Computed values

According to r2SCAN+rVV10, from the optical spectrum, Zr2SbN [P6_3/mmc, hexagonal] has an intraband plasma frequency of 4.24 eV.

At the r2SCAN meta-GGA level, OsPtAs4 [P2_1/c, monoclinic] (spin polarization neglected) shows a mean atomic volume of 18.3 Å³/atom.

At the r2SCAN meta-GGA level, CaLaSi4 [I-4m2] shows an E_f of -0.57 eV atom⁻¹.

According to r2SCAN+U, CuVF8 [P-1, triclinic] has a mean atomic volume of 12.6 Å³/atom.

In the lab, unstrained SiC (3C, F-43m) shows a band gap of 2.36 eV (approximate). At the SCAN level, 3C-SiC [F-43m] (+1% biaxial strain in the (110) plane) shows a calculated bandgap energy of 1.62 eV.

According to r2SCAN meta-GGA, Cu3OI [Pm-3m, cubic] has a calculated bandgap energy of 0.00 eV.

According to DFT (PBEsol), WN [I4/mmm, tetragonal] has a DOS within ~0.2 eV of E_F of 0.396 states/eV per atom and a mean Fermi speed of 3.657 10⁵ m/s.

Measurements on CuScS2 (P3m1) find a volume of 18.40 Å³/atom (diffraction). At the r2SCAN+rVV10 level, CuScS2 [P3m1] shows a mean atomic volume of 17.9 Å³/atom.

According to r2SCAN meta-GGA, YBiCl6 [P-6, hexagonal] has a mass density of 4.21 g/cm³, an E_compound − E_competing phases of 26 meV atom⁻¹ and a cohesive energy of 3.64 eV atom⁻¹.

According to DFT-LDA, ScGaAlN3 [P3m1] (on the lattice of ScInAlN3) has a C33 of 418.2 GPa, a C44 of 81.15 GPa, a Poisson's ratio ν_H in the Hill approximation of 0.242, a longitudinal sound speed in the polycrystalline material of 7.800 km/s, a speed of sound (shear waves, polycrystal) of 4.550 km/s and a Debye temperature from elastic constants of 688.6 K.

Experimentally, In0.5Al0.5P (zincblende random alloy, F-43m) has a smallest direct gap of 2.6 eV (film, low-temperature optical absorption). At the HSE06 hybrid DFT level, ordered In0.5Al0.5P [Pna2_1, orthorhombic] shows a calculated smallest direct band-gap energy E_g,dir of 2.54 eV.

At the r2SCAN, of the electrons alone, at long wavelengths level, Li2(NH3)CN2 [P1, triclinic] shows a RI of 1.559 and a birefringence magnitude of 0.256.

According to r2SCAN meta-GGA, NbCuGe2 [P4/nmm, tetragonal] has a mean atomic volume of 15.2 Å³/atom.

As measured, TiO2 (anatase, I41/amd) at ambient pressure has a smallest direct gap of 3.5 eV. At the GW (G0W0 from PBE) level, anatase TiO2 [I4_1/amd, tetragonal] (external pressure of 2.5 GPa) shows a calculated lowest direct band-gap energy E_dir of 3.978 eV.

At the r2SCAN+U level, La2NiRuO6 [R-3, rhombohedral] shows a net magnetic moment μ of 0.00 Bohr magnetons per atom.

According to r2SCAN+rVV10, SrPd2Bi2 [P2_1/m, monoclinic] has a solar absorptance α_s (flat surface) of 41 %, a plasmonic quality factor −ε_1/ε_2 at 350 nm of 0.00 and a ratio of the second-largest to the largest principal plasma energy of 0.99.